Simulation summary

Calculations on cubic YPd<sub>4</sub>In<sub>3</sub> [Im-3m, cubic] with r²SCAN yield a net spin moment of 0.0 μB/atom.
With r2SCAN+rVV10, we obtain for MgSeO3 [R-3] a density of 3.88 g/cm3, an energy above the convex hull of competing phases of 31 meV/atom and an E<sub>coh</sub> per atom of 4.40 eV atom⁻¹.
Calculations on orthorhombic Zn(OH)<sub>2</sub> [Cmc2<sub>1</sub>, orthorhombic] with r2SCAN+D4 yield a density of 4.05 g/cm3. Experimentally, Zn(OH)2 (orthorhombic, P212121) has a density of 3.053 g/cm³ (298 K).
With RPBE, we obtain for the (210) surface of FeNiSi [Pnma] a RPBE adsorption energy of H of -0.50 eV, an E<sub>ads</sub> of CH<sub>3</sub> (RPBE) of 0.75 eV and a H adsorption energy minus CH<sub>3</sub> adsorption energy (RPBE) of -1.26 eV.
With r2SCAN+U, we obtain for tetragonal CoSnWO<sub>6</sub> [P4<sub>2</sub>nm, tetragonal] a net spin moment of 0.0 μB/atom.
Calculations on the (100) surface of orthorhombic ZrTiO<sub>4</sub> [Pmn2<sub>1</sub>, orthorhombic] (t<sub>film</sub> = 3.9 Å) with HSE yield a computed electronic band gap of 5.9 eV. When bulk ZrTiO4 (alloy, Pbcn) is measured, the band gap is 3.65 eV (diffuse reflectance at room temperature).
With r²SCAN, we obtain for triclinic (S<sub>4</sub>)(PF<sub>6</sub>)<sub>2</sub> [P-1, triclinic] a computed smallest direct gap of 2.72 eV.
With PET-OMAD-S (machine-learned potential), we obtain for hcp Hf [P6<sub>3</sub>/mmc, hexagonal] (+3% shear, axes [0001] and [11-20]) a lowest ω<sub>opt</sub>(Γ) (< 0 if imaginary) of 64.04 cm-1.
With GGA-PBEsol, we obtain for tetragonal YSc<sub>2</sub>InN<sub>4</sub> [I-4m2, tetragonal] (+1.5% isotropic strain within the (001) plane) an E<sub>strain</sub> of 5.889 meV/atom and an average in-plane stress (σ<sub>xx</sub> + σ<sub>yy</sub>)/2 (tensile > 0) of 5.085 GPa.
With PBE+D3(BJ), we obtain for a sheet of HfZrS4 [P2/m] (3 layers) a cleavage energy of 0.4 J/m^2.
Calculations on rocksalt HfC (+3% shear, axes [001] and [110]) with r²SCAN yield a lowest ω<sub>opt</sub>(Γ) (< 0 if imaginary) of 409.8 cm-1.
Calculations on frankdicksonite (BaF<sub>2</sub>) (at 4 GPa) with GGA-PBEsol yield a computed lowest direct band-gap energy E<sub>dir</sub> of 7.227 eV. As measured, BaF2 (Fm-3m) at ambient pressure has a smallest direct gap of 11.0 eV (far-UV reflectance).
With r2SCAN, averaged at 300 K, we obtain for triclinic MoTe<sub>4</sub>Br [P-1, triclinic] a direction-averaged hole mass of 0.96 m_0.
With GGA-PBEsol, we obtain for the (110) surface of HfZrO<sub>4</sub> [I4<sub>1</sub>/a, tetragonal] (t<sub>film</sub> = 7.1 Å) a surface electron affinity χ of 2.3 eV.
Calculations on W2CrO9 [Cmmm] with PET-OMat-S (machine-learned potential) yield a lowest ω<sub>opt</sub>(Γ) (< 0 if imaginary) of -419.2 cm-1.
With HSE, we obtain for trigonal SmAgSe<sub>2</sub> [P3m1, trigonal] (remark: 4f levels left out) a computed electronic band gap of 2.4 eV.
Calculations on ordered Rb0.5K1.5PtC2 [P2_1/m, #11] with r2SCAN+rVV10 yield a formation energy of -0.1 eV atom⁻¹.
With r2SCAN+U, we obtain for triclinic FePO<sub>4</sub> [P-1, triclinic] a compression modulus of 38 GPa. In experiments on FePO4 (P3121), the bulk modulus is 24.2 GPa (high-pressure neutron powder diffraction).
Calculations on cubic MgZn<sub>3</sub>Te<sub>4</sub> [P-43m, cubic] with r²SCAN yield a density of 5.08 g/cm3 and an energy above the convex hull of competing phases of 15 meV/atom.
With rigid-ion Morse (force field), we obtain for rhombohedral Mg<sub>5</sub>Zn<sub>2</sub>O<sub>7</sub> [R-3m, rhombohedral] (uniaxial strain ε = +1.5% along [11-20]) an E<sub>strain</sub> of 1.677 meV/atom and an applied uniaxial stress (σ > 0 for tension) of 3.776 GPa.
With r2SCAN+rVV10, we obtain for tetragonal Ca<sub>2</sub>As [I4/mmm, tetragonal] a net spin moment of 0.0 μB/atom.
Calculations on tetragonal BaCu<sub>2</sub>O<sub>2</sub> [I4/mmm, tetragonal] with r²SCAN yield a cell volume per atom of 14 Å3/atom. Experiment gives BaCu2O2 (I41/amd) a volume of 16.48 Å³/atom (diffraction).
Calculations on tetragonal TiIrAl<sub>2</sub> [I-4m2, tetragonal] with r²SCAN (remark: without LO-TO splitting) yield a highest phonon wavenumber at q = 0 (without LO–TO splitting) of 380 cm-1.
Calculations on WZ AlAs with GGA-PBE yield a static dielectric constant κ of 12. Experimentally, AlAs (zincblende, F-43m) has a static permittivity of 10.06.
With GGA-PBEsol, we obtain for calcite LuBO<sub>3</sub> [R-3c, rhombohedral] a lowest ω<sub>opt</sub>(Γ) (< 0 if imaginary) of 97.51 cm-1, a Tr(κ<sub>L</sub>)/3 at 300 K of 7.819 W/(m·K), a 300 K lattice thermal conductivity (LTC) transverse to the c axis of 7.690 W/(m·K), a phonon thermal conductivity along the c-axis at 300 K of 8.076 W/(m·K) and a mean κ<sub>lat</sub> of the monoisotopic crystal at T = 300 K of 7.929 W/(m·K).
Calculations on ThCr2Si2-type LuIr<sub>2</sub>Si<sub>2</sub> with GGA-PBE yield a density of 12.56 g/cm3, an energy above the convex hull of competing phases of -66 meV/atom, an E<sub>coh</sub> per atom of 6.62 eV atom⁻¹ and a DOS at the Fermi level of 0.37 per eV per atom.
With r2SCAN+rVV10, we obtain for tetragonal K<sub>2</sub>IrBr<sub>6</sub> [I4/m, tetragonal] a density of 4.76 g/cm3, an energy above the convex hull of competing phases of -28 meV/atom and an E<sub>coh</sub> per atom of 3.13 eV atom⁻¹.
Calculations on tetragonal Br<sub>2</sub>O [I4<sub>1</sub>/amd, tetragonal] with r2SCAN+D4 yield a net spin moment of 0.0 μB/atom.
Calculations on tetragonal Cu<sub>2</sub>ZnSnS<sub>4</sub> [I-4, tetragonal] with r²SCAN yield a formation energy of -0.6 eV atom⁻¹. When it is measured, the formation enthalpy is -467.6 kJ/mol, or -0.6058 eV/atom.
With r²SCAN, we obtain for Th3Au4 [R-3] a density of 14.26 g/cm3, an energy above the convex hull of competing phases of 0 meV/atom, an E<sub>coh</sub> per atom of 5.22 eV atom⁻¹ and a DOS at the Fermi level of 0.89 per eV per atom.
Calculations on tetragonal Y<sub>2</sub>Mg<sub>4</sub>Cd<sub>2</sub>Te [I4/mmm, tetragonal] with r2SCAN, from the optical spectrum yield a ħω_p (Drude) of 4.86 eV.
With r²SCAN, we obtain for tetragonal Hf<sub>2</sub>Si [I4/mcm, tetragonal] a ρ × λ parallel to the c axis of 12.35 10⁻¹⁶ Ω m².